DFT results

With DFT (r2SCAN), we obtain for the sodium molybdenum oxide NaMoO₂ (space group #2) (temperature: 300) a r2SCAN-BTE phonon thermal conductivity at 300 K, maximised over all directions of 14.18 W m⁻¹ K⁻¹, a direction-averaged phonon thermal conductivity of the isotopically pure crystal at 300 K from the Boltzmann transport equation with r2SCAN of 11.04 W m⁻¹ K⁻¹, a four-phonon (4ph) share of scattering among the phonons responsible for heat transport at 300 K from the Peierls–Boltzmann equation in r2SCAN of 10.1 %, a phonon mean-free-path at a normalised accumulated thermal conductivity of 0.5 at 300 K (Peierls–Boltzmann equation, r²SCAN) of 38.2 nm, an a-axis lattice thermal conductivity at 300 K (r2SCAN, phonon BTE) of 14.16 W m⁻¹ K⁻¹ and a lattice contribution to the thermal conductivity along b at 300 K (Boltzmann transport, r2SCAN meta-GGA) of 12.84 W m⁻¹ K⁻¹. With hybrid DFT (HSE06), we obtain for a random solid solution of Ga₀.₁₀₄In₀.₈₉₆Se (space group #187) a calculated energy gap of 1.21 eV. With hybrid DFT (HSE06), we obtain for Hᵢ in Ba₂P₂TeO₉ (space group #2) a (+1/-1) level relative to the valence band maximum of 3.45 eV and a (+1/-1) level's depth below the conduction band minimum of 1.71 eV. Calculations on TiAl3-type VPt₃ with HSE06+D3 yield a magnetic moment per atom of 0.29 μB/atom. Experiment gives it a saturation moment per atom of 0.025 μB (4.2 K, high-field magnetization to 150 kOe).